Simulation summary

Formula & Space group & Case & Theory & Remark & Calculated E$_g$ (direct) [eV] & experiment \\
\hline
rhombohedral potassium bismuth sulfide (KBiS$_2$) & No. 166 & - & WC & - & 1.671 & KBiS2 (alloy, Fm-3m): band gap = 1.23 eV (diffuse reflectance) \\
In4PAs3 & P-43m & - & DFT-HSE06 & - & 0.435 & - \\
Ga2InP3 & P3m1 & - & GW (G0W0@PBE) & - & 1.720 & - \\
zinc-blende cadmium telluride & No. 216 & +1% biaxial strain in the (001) plane & DFT (LDA) & - & 0.574 & unstrained CdTe (F-43m): band gap = 1.5 eV (bulk) \\
cubic gold(I) sulfide (Au$_2$S) & No. 224 & - & HSE06@PBE & - & 2.696 & - \\
rhombohedral Al1 As2 B1 & No. 160 & -1.5% biaxial strain in the (0001) plane & DFT-PBEsol & doubtful: the gap is so narrow that the bands may be crossed or inverted & 0.641 & - \\
trigonal Al1 In1 N2 & No. 156 & - & DFT-PBE & - & 0.876 & Al0.5In0.5N (alloy, wurtzite, P63mc): optical gap = 2.56 eV (film, sputtered on sapphire, degenerate n-type 10^20-10^21 cm-3, Burstein-Moss shifted) \\
TiSiC2 & P3m1 & - & DFT (LDA) & - & 1.004 & - \\
KTaO3 & Pm-3m & +2.4% biaxial strain in the (001) plane, other dimensions held & RPBE & - & 2.767 & unstrained KTaO3 (Pm-3m): smallest direct gap = 4.35 eV (single crystal, spectroscopic ellipsometry) \\
Ga1 In1 Te2 & - & sheet, two layers, turned 180°, Te over Te & HSE06@PBE & - & 1.718 & - \\
hexagonal Al1 B1 N2 & No. 187 & at 4 GPa & DFT-PBE & - & 2.052 & - \\
Ga2AlP2Sb & I-4m2 & - & WC & - & 0.454 & - \\
tetragonal Ca2 Ge1 N4 Ti1 & No. 82 & - & DFT (LDA) & - & 2.874 & - \\
wurtzite zinc sulfide & - & -3% uniaxial strain along [0001] & DFT-PBE & - & 2.142 & unstrained ZnS (2H, P63mc): band gap = 3.91 eV (2 K, gap at Gamma) \\
rhombohedral potassium hexafluoroaurate (KAuF$_6$) & No. 166 & - & vdW-DF-cx & - & 2.285 & - \\
Mg4SnSiO8 & P3m1 & +1.5% uniaxial strain along [0001] & HSE06@PBE & - & 4.642 & - \\
trigonal magnesium germanium nitride (MgGeN$_2$) & No. 156 & +0.8% biaxial strain in the (0001) plane & GW (G0W0@PBEsol) & - & 1.157 & MgGeN2 (Pna21): band gap = 4.28 eV (film, optical transmittance) \\
monoclinic Bi1 S3 Sb1 & No. 12 & - & GLLB-SC & - & 1.313 & - \\
CdCl2 & Pnnm & - & DFT-PBEsol & - & 2.689 & CdCl2 (R-3m): band gap = 6.4 eV (single crystal, near-normal-incidence reflectance) \\
ZrOS & F-43m & - & DFT-HSE06 & - & 2.588 & - \\
rhombohedral C1 N1 Na1 O1 & No. 160 & -1.2% biaxial strain in the (0001) plane & HSEsol & - & 6.086 & - \\
CdCSe3 & R-3c & - & DFT-PBE & - & 0.362 & - \\
fluorite-type strontium chloride & No. 225 & +3% biaxial strain in the (001) plane, other dimensions held & GW (G0W0@LDA) & - & 7.728 & unstrained SrCl2 (Fm-3m): band gap = 7.5 eV (Cl K and L2) \\
zinc-blende boron phosphide & - & - & PBE0 & - & 5.097 & BP (F-43m): smallest direct gap = 4.25 eV (film, photo- and electroreflectance) \\
zinc-blende boron nitride & - & - & PBE0@PBE & - & 11.30 & BN (hexagonal (h-BN), P63/mmc): smallest direct gap = 6.4 eV (film, 300 K, photocurrent spectroscopy) \\
SiGe & Cm & at 1.5 GPa & DFT-PBEsol & - & 0.873 & - \\
rock-salt calcium telluride & No. 225 & - & PW91 & - & 2.600 & - \\
Hf3S5Se & R3 & sheet, 3 layers & DFT-PBEsol & - & 1.488 & bulk Hf3S5Se (alloy, P-3m1): band gap = 1.73 eV (300 K, optical absorption edge) \\
hexagonal Mg1 O2 Zn1 & No. 187 & +1% uniaxial strain along [1-100] & HSE06@PBE & - & 3.818 & Mg1 O2 Zn1 (alloy, P63mc): band gap = 4.5 eV (film) \\
monoclinic Ag3 P7 Sn1 & No. 11 & - & DFT-PBEsol & - & 0.566 & - \\
3C-SiC & F-43m & -1% uniaxial strain along [110] & GW (G0W0@PBE) & - & 5.517 & unstrained SiC (cubic, F-43m): smallest direct gap = 6.0 eV (300 K) \\
2H-tin disulfide & - & - & HSE06@PBE & - & 2.567 & smallest direct gap = 2.88 eV (optical measurement) \\